Simulation summary

* LaPtAg [Pmma, No. 51]: DFT-r2SCAN resistivity times mean free path along worst axis 26.9 ×10⁻¹⁶ Ω m²
* In8Ga3Bi2 [C2/m]: DFT-r2SCAN mean Bader charge (In) 0.12 e, mean Bader charge (Ga) -0.11 e, mean Bader charge (Bi) -0.30 e
* 1T-PtS$_2$ [P$\bar{3}$m1, No. 164], +1.5% biaxial strain in the (10-10) plane: GFN1-xTB (tight binding) volume 17.6 Å³/atom; vs lab value: unstrained PtS2 (P-3m1): volume = 18.26 Å³/atom (diffraction)
* V6IrAl [Pm-3], (312) surface: DFT-r2SCAN surface energy 2.99 J/m2